Computed values

Task: estimate the r2SCAN result for Ti2C in Fd-3m.
Answer: G-modulus 81 GPa and elastic modulus 206 GPa

Q: What does r2SCAN give for hexagonal YMgIn in P6$_3$/mmc, hexagonal?
A: The G-modulus is 44.1 GPa, the elastic modulus is 105 GPa, the negative ratio of transverse to axial strain is 0.19, the ρ$_{calc}$ is 5.02 g/cm3, the bulk modulus of elasticity is 56.9 GPa and the universal anisotropy factor A$_U$ is 0.21.

Q: What does r2SCAN give for orthorhombic HfNiAs in Pnma, orthorhombic?
A: The G-modulus is 74.3 GPa, the elastic modulus is 196 GPa, the negative ratio of transverse to axial strain is 0.32, the ρ$_{calc}$ is 11.6 g/cm3, the bulk modulus of elasticity is 179 GPa and the universal anisotropy factor A$_U$ is 0.21.

Q: What does r2SCAN+U give for tetragonal UGeO$_4$ in I4$_1$/a, tetragonal?
A: The G-modulus is 73 GPa and the elastic modulus is 194 GPa.

Q: What does r2SCAN give for tetragonal K$_3$CuO$_2$ in P4$_1$2$_1$2, tetragonal?
A: The G-modulus is 13 GPa and the elastic modulus is 34 GPa.

Q: What does PBEsol give for hexagonal YGa$_2$ in P6/mmm, hexagonal?
A: The G-modulus is 60 GPa and the elastic modulus is 144 GPa.

Task: estimate the r2SCAN result for rhombohedral Y$_8$C$_3$Se$_3$S in R-3m, rhombohedral.
Answer: G-modulus 64.3 GPa, elastic modulus 156 GPa, negative ratio of transverse to axial strain 0.22, ρ$_{calc}$ 5.25 g/cm3, bulk modulus of elasticity 91.6 GPa and universal anisotropy factor A$_U$ 0.20

Q: What does PBEsol give for trigonal La$_3$Te$_2$S in P-3m1, trigonal?
A: The G-modulus is 30 GPa and the elastic modulus is 79 GPa.

Experimentally, TiS2 (P-3m1) has a density of 3.21 g/cm³ (polycrystal) and a bulk modulus of 45.9 GPa (by x-ray diffraction under pressure).
Q: What does r2SCAN+rVV10 give for hexagonal TiS$_2$ in P6$_3$mc, hexagonal?
A: The G-modulus is 24.9 GPa, the elastic modulus is 62.0 GPa, the negative ratio of transverse to axial strain is 0.25, the ρ$_{calc}$ is 3.15 g/cm3, the bulk modulus of elasticity is 31.3 GPa and the universal anisotropy factor A$_U$ is 7.3.

Task: estimate the r2SCAN+rVV10 result for LiNbO3-type ZnSnO$_3$.
Answer: G-modulus 85 GPa and elastic modulus 224 GPa

Task: estimate the r2SCAN result for orthorhombic Sr$_2$PbGe$_2$ in Cmmm, orthorhombic.
Answer: G-modulus 24.7 GPa, elastic modulus 61.8 GPa, negative ratio of transverse to axial strain 0.25, ρ$_{calc}$ 6.03 g/cm3, bulk modulus of elasticity 41.3 GPa and universal anisotropy factor A$_U$ 0.57

Q: What does r2SCAN give for monoclinic Sm$_2$MgSnO$_6$ in P2$_1$/c, monoclinic?
A: The G-modulus is 81 GPa and the elastic modulus is 208 GPa.

Q: What does r2SCAN give for cubic La$_4$RhIn$_{12}$ in Im-3m, cubic?
A: The G-modulus is 40.2 GPa, the elastic modulus is 99.5 GPa, the negative ratio of transverse to axial strain is 0.24, the ρ$_{calc}$ is 7.71 g/cm3, the bulk modulus of elasticity is 63.4 GPa and the universal anisotropy factor A$_U$ is 0.00.

Task: estimate the r2SCAN+rVV10 result for AgHg2AlSe4 in I-42m.
Answer: G-modulus 14 GPa and elastic modulus 39 GPa

Q: What does r2SCAN give for cubic Ti$_3$Ni$_3$N in Fd-3m, cubic?
A: The G-modulus is 111 GPa, the elastic modulus is 283 GPa, the negative ratio of transverse to axial strain is 0.28, the ρ$_{calc}$ is 6.74 g/cm3, the bulk modulus of elasticity is 216 GPa and the universal anisotropy factor A$_U$ is 0.10.

Q: What does r2SCAN+D4 give for trigonal SbS in P-3m1, trigonal?
A: The G-modulus is 17 GPa and the elastic modulus is 44 GPa.

Task: estimate the r2SCAN result for orthorhombic DyAuAl in Pnma, orthorhombic.
Answer: G-modulus 49.9 GPa, elastic modulus 129 GPa, negative ratio of transverse to axial strain 0.29, ρ$_{calc}$ 10.4 g/cm3, bulk modulus of elasticity 104 GPa and universal anisotropy factor A$_U$ 0.26

Task: estimate the r2SCAN+rVV10 result for rhombohedral La$_8$As$_4$PS$_3$ in R-3m, rhombohedral.
Answer: G-modulus 45.7 GPa, elastic modulus 115 GPa, negative ratio of transverse to axial strain 0.25, ρ$_{calc}$ 5.78 g/cm3, bulk modulus of elasticity 78.0 GPa and universal anisotropy factor A$_U$ 1.1

Task: estimate the r2SCAN+U result for MgNi2O4 in Cm.
Answer: G-modulus 67.0 GPa, elastic modulus 179 GPa, negative ratio of transverse to axial strain 0.33, ρ$_{calc}$ 4.94 g/cm3, bulk modulus of elasticity 178 GPa and universal anisotropy factor A$_U$ 0.82

Q: What does r2SCAN give for La2GaAl in Amm2?
A: The G-modulus is 15.6 GPa, the elastic modulus is 41.9 GPa, the negative ratio of transverse to axial strain is 0.35, the ρ$_{calc}$ is 5.39 g/cm3, the bulk modulus of elasticity is 45.6 GPa and the universal anisotropy factor A$_U$ is 13.

Q: What does r2SCAN give for monoclinic Ba$_2$AlGe in P2$_1$/m, monoclinic?
A: The G-modulus is 18.1 GPa, the elastic modulus is 44.7 GPa, the negative ratio of transverse to axial strain is 0.23, the ρ$_{calc}$ is 4.40 g/cm3, the bulk modulus of elasticity is 27.6 GPa and the universal anisotropy factor A$_U$ is 0.71.

Task: estimate the r2SCAN result for Nb4GaC3 in P63/mmc.
Answer: G-modulus 150 GPa, elastic modulus 370 GPa, negative ratio of transverse to axial strain 0.23, ρ$_{calc}$ 7.69 g/cm3, bulk modulus of elasticity 231 GPa and universal anisotropy factor A$_U$ 0.09

Q: What does r2SCAN+rVV10 give for rhombohedral LiZnIn$_3$Bi$_4$ in R3m, rhombohedral?
A: The G-modulus is 18 GPa and the elastic modulus is 46 GPa.

Q: What does r2SCAN give for MnFe6Al3 in P21/m?
A: The G-modulus is 66.8 GPa, the elastic modulus is 171 GPa, the negative ratio of transverse to axial strain is 0.28, the ρ$_{calc}$ is 6.24 g/cm3, the bulk modulus of elasticity is 130 GPa and the universal anisotropy factor A$_U$ is 5.1.

In experiments on CaSnO3 (Pnma), the shear modulus is 88 GPa (powder, ultrasonic interferometry).
Task: estimate the r2SCAN result for CaSnO3 in Pnma.
Answer: G-modulus 89 GPa and elastic modulus 227 GPa

Task: estimate the r2SCAN result for tetragonal SrRhAl$_4$Si$_2$ in P4/mmm, tetragonal.
Answer: G-modulus 50 GPa and elastic modulus 120 GPa

Task: estimate the r2SCAN result for rhombohedral ZnRhF$_6$ in R-3, rhombohedral.
Answer: G-modulus 25.9 GPa, elastic modulus 63.5 GPa, negative ratio of transverse to axial strain 0.23, ρ$_{calc}$ 4.79 g/cm3, bulk modulus of elasticity 35.0 GPa and universal anisotropy factor A$_U$ 2.2

Q: What does r2SCAN+rVV10 give for monoclinic Li$_2$Ba$_2$ThSe$_5$ in C2/m, monoclinic?
A: The G-modulus is 21.5 GPa, the elastic modulus is 54.3 GPa, the negative ratio of transverse to axial strain is 0.26, the ρ$_{calc}$ is 5.49 g/cm3, the bulk modulus of elasticity is 36.6 GPa and the universal anisotropy factor A$_U$ is 0.65.

Q: What does r2SCAN give for rhombohedral In$_2$AsSe in R-3m, rhombohedral?
A: The G-modulus is 35.8 GPa, the elastic modulus is 91.2 GPa, the negative ratio of transverse to axial strain is 0.27, the ρ$_{calc}$ is 6.70 g/cm3, the bulk modulus of elasticity is 66.9 GPa and the universal anisotropy factor A$_U$ is 0.02.

Q: What does r2SCAN give for rhombohedral CaLa$_4$Mg$_2$ in R-3m, rhombohedral?
A: The G-modulus is 14.3 GPa, the elastic modulus is 36.7 GPa, the negative ratio of transverse to axial strain is 0.28, the ρ$_{calc}$ is 4.40 g/cm3, the bulk modulus of elasticity is 27.9 GPa and the universal anisotropy factor A$_U$ is 1.9.

Q: What does r2SCAN give for monoclinic CaCuP$_4$O$_{12}$ in C2/c, monoclinic?
A: The G-modulus is 18.8 GPa, the elastic modulus is 48.7 GPa, the negative ratio of transverse to axial strain is 0.29, the ρ$_{calc}$ is 3.06 g/cm3, the bulk modulus of elasticity is 28.1 GPa and the universal anisotropy factor A$_U$ is 4.5.

Experimentally, Cu0.5Ni0.5 (alloy, Fm-3m) has a Young's modulus of 200 GPa (film, homogeneous annealed foil, (111) texture, in-plane, microtensile test).
Task: estimate the r2SCAN result for L10 NiCu.
Answer: G-modulus 70.6 GPa, elastic modulus 189 GPa, negative ratio of transverse to axial strain 0.34, ρ$_{calc}$ 9.32 g/cm3, bulk modulus of elasticity 193 GPa and universal anisotropy factor A$_U$ 1.6